## Sr2Sc2(B2O5)(BO3)2 (P-1), O vacancy, site 2i at 0.04 0.24 0.56
DD-RSH-CAM results
E(0/2+) - E_VBM: 5.38 eV
E_CBM - E(0/2+): 3.32 eV
E(-/0) - E_VBM: 7.22 eV
E_CBM - E(-/0): 1.48 eV
E(2-/-) - E_VBM: 7.39 eV
E_CBM - E(2-/-): 1.31 eV

## TaTi (P4/nmm, No. 129), (100) in-plane biaxial strain of +1.5%
DFT (PBEsol) results
N(E) within ~0.2 eV of EF: 1.821 states/eV per atom
average band velocity magnitude at EF: 3.300 10⁵ m/s
strain-induced change in total energy: 4.224 meV/atom
mean in-plane stress (negative in compression): 2.537 GPa

## rhombohedral Sb2Te2Se(0001) covered by rhombohedral KNdS2(0001)
r2SCAN+rVV10 results
ideal work of separation: 0.230 J/m²
shortest film–substrate distance: 3.70 Å
interface dipole: -1.55 eV

## CLa3Sn (Pm-3m, No. 221)
r2SCAN meta-GGA results
barycentre of the filled part of the Sn 5p band referenced to the Fermi energy: -1.76 eV
C 2p electron count per atom (filled states): 3.1
barycentre of the filled part of the C 2p band referenced to the Fermi energy: -1.87 eV

## Bi4CdHgSiSn (I-4, No. 82)
DFT-LDA results
remark: doubtful: it includes the strain energy of another functional's geometry
mixing energy relative to Hg2SnSiBi4 and Cd2SnSiBi4 in the I-4 structure: 0.673 meV/atom

## CaCl6NaRh (P-31c, No. 163)
r2SCAN+rVV10 results
formation energy: -1.79 eV atom⁻¹

## Ag2Pd9Pt (P4/mmm, No. 123)
r2SCAN meta-GGA results
net magnetization: 0.22 Bohr magnetons per atom

## S3SeTa8 (I4mm, No. 107)
MACE-MPA-0 (machine-learned potential) results
remark: doubtful: it includes the strain energy of another functional's geometry
formation energy: -0.54 eV atom⁻¹

## Nb3S2 (I4/mmm, No. 139)
r2SCAN+D4 results
exfoliation energy: 26.4 meV Å⁻²
E_exf (no vdW term): 8.9 meV Å⁻²

## AgBr6Fr2La (Fm-3m, No. 225)
r2SCAN+rVV10 results
ΔE_hull: 11 meV/atom
density: 5.21 g/cm^3
energy of formation including the spin-orbit interaction: -1.816 eV atom⁻¹

## S2Zr (R-3m, No. 166), S vacancy (VS), 6c site at fractional coordinates (0, 0, 0.21), growth optimized for forming this defect
r2SCAN+rVV10 with HSE06 band edges results
remark: further charges may be stable
formation energy at the VBM for charge state +2: -0.61 eV
formation energy at the VBM for charge state +1: 0.89 eV

## Ba2Au6AlBi (R-3m)
r2SCAN meta-GGA results
maximum ρλ over the transport axes: 36.5 ×10⁻¹⁶ Ω m²

## H10Mg3Rb4 (Cmce, No. 64), Rb vacancy (VRb), Wyckoff site 8f, x = 0, y = 0.24, z = 0.1, chemical potentials fixed by the decomposition phases
r2SCAN with HSE06 band edges results
defect formation energy at mid-gap: 1.94 eV

## Ho2S3 (Pnma, No. 62)
HSE06+D3 results
remark: 4f levels left out
calculated direct gap Eg^dir: 1.17 eV
experiment: Ho2S3 (monoclinic, P21/m): band gap = 2.58 eV

## K2Nb3O12Pu (R-3m, No. 166)
r2SCAN meta-GGA results
electron effective mass m*: 1.40 m0

## GeY2Zn (P2_1/m, No. 11)
r2SCAN meta-GGA results
net magnetization: 0.16 Bohr magnetons per atom

## K3MoF8 (C2/c)
r2SCAN+U results
mh at 2° to [001]: 10 m0

## IOSm (P4/nmm, No. 129)
r2SCAN+rVV10 results
remark: 4f levels left out
ΔE_hull: 0.0 meV/atom
density: 6.60 g/cm^3
energy of formation including the spin-orbit interaction: -3.014 eV atom⁻¹

## La4O12Ti3 (R-3, No. 148), (0001) in-plane biaxial strain of +2.25%
DD-RSH-CAM results
calculated direct gap Eg,dir: 5.403 eV
experiment: unstrained La4O12Ti3 (R-3): band gap = 3.95 eV (powder, diffuse reflectance onset)

## Al4FeIr6Mn (C2/m, No. 12)
r2SCAN+rVV10 results
net magnetization: 0.75 Bohr magnetons per atom

## La5Ni2In (I4/mcm)
r2SCAN meta-GGA results
EFG Vzz (Ni): -4.43 ×10²¹ V/m²
asymmetry parameter of the electric field gradient at Ni: 0.12
modulus of the nickel nuclear quadrupole coupling e²Qq/h: 17.3 MHz
highest pure quadrupole resonance frequency of nickel: 8.69 MHz
EFG Vzz (In): -4.48 ×10²¹ V/m²
asymmetry parameter of the electric field gradient at In: 0.00

## Cl4CsI3Mo3 (P-31c, No. 163)
r2SCAN+U+rVV10 shifted to the HSE06 gap results
direct absorption edge (α = 1 μm⁻¹): 3.53 eV
calculated absorption onset relative to the band gap: 0.02 eV
direct absorption edge (α = 10 μm⁻¹): 3.70 eV
direct absorption coefficient at 589 nm: 0.00 per μm
limiting efficiency of a 0.5-micrometre-thick solar cell based on the direct absorption spectrum: 1.1 %

## Li2C5O5·2H2O (C2/c, No. 15)
r2SCAN+rVV10 results
C44: 4.3 GPa
C55: 5.7 GPa
C66: 18.5 GPa
C15: 12.3 GPa
C25: 7.6 GPa
C35: -2.1 GPa

## SrSnSi (C2/m)
r2SCAN meta-GGA results
bare conduction-electron plasma energy Ep: 1.66 eV
lowest of the three principal unscreened plasma energies: 1.24 eV
energy of the lowest-lying plasmon: 12.68 eV
interband absorption onset energy: 0.32 eV
total solar absorptance of an opaque surface: 55 %
visible transmittance T_vis at a film thickness of 10 nm: 24 %

## Fe2ScZr6 (C2/m, No. 12)
r2SCAN meta-GGA results
Sc 3d partial density of states at the Fermi level per eV per Sc atom: 0.54
Zr 4d partial density of states at the Fermi level per eV per Zr atom: 0.80
Fe 3d partial density of states at the Fermi level per eV per Fe atom: 0.47

## tetragonal PdHg(101) covered by bcc Na(110)
r2SCAN+rVV10 results
ideal work of separation: 1.30 J/m²
shortest film–substrate distance: 2.83 Å
contact potential: -1.76 eV

## MgNbRu2 (P4/mmm, No. 123)
r2SCAN meta-GGA results
g(EF): 0.55 per eV per atom

## Ag2SSnTe2 (Cmc2_1, No. 36)
r2SCAN+rVV10 results
incompressibility: 46 GPa

## amorphous Si93La7 oxide
r2SCAN+rVV10 results
remark: a learned potential made the glass; the cells have voids
optical dielectric constant: 2.22
static dielectric constant (electronic + ionic): 4.72

## AlCaMgZn2 (I-4m2, No. 119), (001) in-plane biaxial strain of -0.75%
r2SCAN+D3(BJ)-ATM results
average volume per atom: 20.1 Å^3/atom

## In5Rh6Ta (Cmmm, No. 65)
r2SCAN meta-GGA results
mean energy for a set of vacant lattice sites: 0.76 eV

## tetragonal ZrH2(101)/cubic AlAs(110) contact
r2SCAN+rVV10 with HSE06 band edges results
remark: this method failed a lab check: a barrier's change between two metals on one substrate
Schottky barrier to the conduction band: 0.601 eV
Schottky barrier to the valence band: 1.38 eV